Calculated properties

We ran GLLB-SC on In2AlGaSe6 [P1, triclinic] (+2.25% uniaxial strain along [001]) and found that its calculated Eg is 2.2 eV. As measured, AgGaTe2 (I-42d) has a band gap of 1.32 eV (chalcopyrite, direct). When AgGaTe2 [I-42d, tetragonal] is calculated with evGW0, the calculated Eg is 1.4 eV. Measurements on bulk La2Sb (I4/mmm) find a band gap of 0 eV (a metal, no gap). When La2Sb(101) surface [P4/nmm, tetragonal] (12.3 Å film) is calculated with DFT-LDA, the calculated Eg is 0.0 eV. When Pd2CuSn [Pmmn, orthorhombic] is calculated with GGA-PBEsol, the calculated Eg is 0.0 eV. We ran AM05 on T′-La2CuO4 [I4/mmm, tetragonal] (+1.2% shear strain between [100] and [001]) and found that its calculated Eg is 0.0 eV. When LiCrSe2(11-20) surface [P-3m1, trigonal] (10.9 Å film) is calculated with r2SCAN+rVV10, the calculated Eg is 0.3 eV. When Cr2As [P-62m, hexagonal] is calculated with r2SCAN meta-GGA, the calculated Eg is 0.0 eV. We ran WC on CdHg3Zn3S7 [R3m, rhombohedral] and found that its calculated Eg is 0.4 eV. When NaCoCl3 [C2/c, monoclinic] is calculated with r2SCAN+U+rVV10, the calculated Eg is 3.5 eV. We ran DD-RSH-CAM on Na2In2SeTe3 [C2, monoclinic] and found that its calculated Eg is 2.6 eV. When Li2MoO3(TeO3) [P21/c] (on the r2SCAN structure) is calculated with mBJ, the calculated Eg is 3.6 eV. We ran AM05 on BaSrO2 [P-6m2, hexagonal] (-2% uniaxial strain along [11-20]) and found that its calculated Eg is 2.6 eV.